Experimental results

formula	unit cell volume (experimental)
Ta4N5 (tetragonal, I4/m, 18 atoms per cell)	198.4 Å³, or 11.02 Å³ per atom
Fe3O4 (Fd-3m, Z = 8, diffraction)	591.5 Å³, or 10.56 Å³ per atom